DFT results

At the HSE06 hybrid DFT level, Co(H2SeO3)2Cl2·2H2O in #14 shows a computed least direct gap of 4.70 eV.

According to r2SCAN meta-GGA, the (0001) surface of Sc16O15 in #166 (outermost layer half a plane of Sc, subsurface 4 O and 4 Sc and, on the other side, outermost layer half a plane of Sc, subsurface 4 O) has a mean surface energy of 1.69 J/m² and a mean tensile surface stress averaged over directions of 0.9 N/m.

At the r2SCAN+rVV10 level, I-42d AgGaTe2(101) on I-42d AgAlTe2(101), fit 2 shows a work of separation of 0.92 J/m², a shortest distance across of 2.62 Å and an interface dipole of -0.16 eV.

At the r2SCAN meta-GGA level, CoTi2WN5 in #12 shows a density of 7.24 g/cm³, a cohesive energy of 6.05 eV/atom and a states at Fermi level of 0.17 per eV per atom.

At the r2SCAN with the coupling to phonons level, Ni2Zn3Ge in #227 shows a Sommerfeld coefficient γ in r2SCAN, with any correction for spin-orbit coupling of 5.75 mJ/(mol K²).

At the HSE06 hybrid DFT level, CuAl4As3TeSe in Imm2 shows a computed band gap of 1.4 eV.

According to r2SCAN+rVV10, boroethane in #14 has an energy of formation of 0.0 eV/atom.

According to r2SCAN meta-GGA, Au3Ga2Bi in Pmmn has an absorption of a small sphere in water (400 to 700 nm) of 11 μm²/μm³ and an absorption of a small sphere in water (700 to 1350 nm) of 2.9 μm²/μm³.

At the PET-OMAD-S (machine-learned potential) level, LaAg6Si2 in P4/mmm shows an energy of formation of -0.3 eV/atom.

At the r2SCAN shifted to the HSE06 gap level, CaAl2As2O7 in #155 shows an onset of direct absorption at 1 per μm of 5.66 eV, a computed onset above band gap of 0.12 eV, an onset of direct absorption at 10 per μm of 5.67 eV, a direct absorption at 589 nm of 0.00 per μm and an efficiency of an ideal solar cell 0.5 μm thick by direct absorption of 0.0 %.

When CaSb2 (P21/m) is measured, the Debye temperature is 231.3 K (monoclinic, single crystal, calorimetric, specific heat). At the r2SCAN+rVV10 level, calcium diantimonide in #11 (remark: metallic, and in good metals electrons carry most of the heat) shows an electronic thermal conductivity by Wiedemann Franz at 300 K (r2SCAN) of 4.4 W/(m K), a bulk over shear modulus of 1.69, a longitudinal sound speed of 3.51 km/s, a transverse sound speed of 2.02 km/s, a mean sound speed of 2.25 km/s, a Debye temperature of 218 K and a minimum lattice thermal conductivity of 0.45 W/(m K).

According to r2SCAN meta-GGA, the Ti2AlN/Ge(111) metal-semiconductor junction has an interface energy of -0.71 J/m².

According to r2SCAN meta-GGA, ScCuAs2 in #129 has an absorption of a small sphere in water (400 to 700 nm) of 14 μm²/μm³ and an absorption of a small sphere in water (700 to 1350 nm) of 5.0 μm²/μm³.

According to r2SCAN meta-GGA, TmRuGe in Pnma has a colour CIELAB (L*) of 74, a colour CIELAB (a*) of 0.00, a colour CIELAB (b*) of 2 and a colour CIELAB (C*) of 2.

According to r2SCAN meta-GGA, CaNb(PO4)2 in #12 has an electrons per atom (filled shells, Nb 4d) of 2.8, a band centre from the valence band top (filled shells, Nb 4d) of -5.00 eV, an electrons per atom (filled shells, P 3p) of 1.0, a band centre from the valence band top (filled shells, P 3p) of -7.74 eV, an electrons per atom (filled shells, O 2p) of 5.0 and a band centre from the valence band top (filled shells, O 2p) of -5.55 eV.

According to r2SCAN+rVV10, Fe2VS3 in P21/m has a bulk over shear modulus of 1.57, a longitudinal sound speed of 4.06 km/s, a transverse sound speed of 2.38 km/s, a mean sound speed of 2.64 km/s, a Debye temperature of 302 K and a minimum lattice thermal conductivity of 0.72 W/(m K).

According to r2SCAN meta-GGA, BaCu4As2 in #65 has an electrons per atom (filled shells, As 4p) of 4.4 and a band centre from the Fermi level (filled shells, As 4p) of -3.29 eV.

According to r2SCAN meta-GGA, Mg4Pt2InSi in #187 has a volume of 18 Å³/atom.

At the r2SCAN with HSE06 band edges level, Ga vacancy in Ga4TiO8 in C2/m (site 4i at 0.46 0 0.29) shows a zero phonon line (electron capture at charge -2) of 2.75 eV, a relaxation energy (electron capture at charge -2) of 1.27 eV, a mean phonon energy (electron capture at charge -2) of 56 meV, a lower bound on the Huang Rhys factor (electron capture at charge -2) of 22.5, a classical barrier to nonradiative capture (electron capture at charge -2) of 0.43 eV and an emission peak if radiative (electron capture at charge -2) of 1.48 eV.

According to r2SCAN+rVV10, KLi2I3 in P-4m2 has a hole mass (in the ab plane) of 0.91 m_e.

At the r2SCAN meta-GGA level, Ni2RhZn4 in #139 shows a field gradient Vzz (Ni) of -1.41 ×10²¹ V/m², a field gradient's asymmetry (Ni) of 0.48, a quadrupole coupling size (Ni) of 5.54 MHz, a highest NQR line (Ni) of 2.87 MHz, a field gradient Vzz (Rh) of 2.39 ×10²¹ V/m² and a field gradient's asymmetry (Rh) of 0.00.

According to r2SCAN+rVV10 with HSE06 band edges, a substitutional Br impurity at the S site (Br_S) in Rb6InP3S14 in #15 (crystallographic site 8f, atomic coordinates (0.07, 0.05, 0.35)) has a transition level above valence band (+1/0) of 1.53 eV, a transition level below conduction band (+1/0) of 1.53 eV, a transition level above valence band (0/-1) of 1.80 eV and a transition level below conduction band (0/-1) of 1.26 eV.

At the r2SCAN+U shifted to the HSE06 gap level, ScU3O10 in P-1 shows a computed onset above band gap of 0.01 eV, an onset of direct absorption at 10 per μm of 4.25 eV, a direct absorption at 589 nm of 0.00 per μm and an efficiency of an ideal solar cell 0.5 μm thick by direct absorption of 2.4 %.

According to r2SCAN meta-GGA, SrRuO3 in P63/mmc has a states at the Fermi level per eV per atom of its element (Sr 4d) of 0.029, a states at the Fermi level per eV per atom of its element (Ru 4d) of 0.88 and a states at the Fermi level per eV per atom of its element (O 2p) of 0.14.

At the r2SCAN+U level, SrLaCuAlO5 in #57 shows a net moment of 0.0 μB/atom.

According to r2SCAN+U, Gd2CuTiO6 in #26 has a bulk modulus of 135 GPa.

At the DFT (PBEsol) level, Cd6S5Se in #21 (remark: without LO-TO splitting) shows a top optical phonon of 285 cm-1.

Experiment gives TiNi (Pm-3m) a C11 of 180 GPa (B2), a C12 of 150 GPa (B2) and a C44 of 40 GPa (B2). At the r2SCAN meta-GGA level, CsCl-type titanium nickelide shows an elastic constant (C11) of 203 GPa, an elastic constant (C12) of 160 GPa and an elastic constant (C44) of 47.2 GPa.

According to PBEsol+D3(BJ), Au2CdGeS4 in Pmn21 has a computed smallest direct gap of 1.257 eV.

According to r2SCAN+U, FeGa2TeO8 in Cmmm has a hydrostatic bulk modulus of 175 GPa.

According to r2SCAN meta-GGA, Ba8Ag2Sn in #1 has a field gradient Vzz (Sn) of -6.24 ×10²¹ V/m² and a field gradient's asymmetry (Sn) of 0.13.

At the r2SCAN+rVV10 level, Rb2HfBr2F4 in #139 shows an energy above hull of 61 meV/atom, a cohesive energy of 4.76 eV/atom, a density of 4.17 g/cm³ and a formation energy with spin-orbit coupling of -3.107 eV/atom.